Tables give the ionization energy of francium (Fr) as 4.07 eV. The ionization energy of neptunium (Np) is 6.27 eV. For astatine (At), the ionization energy is 9.32 eV. The element americium (Am) has an ionization energy of 5.97 eV.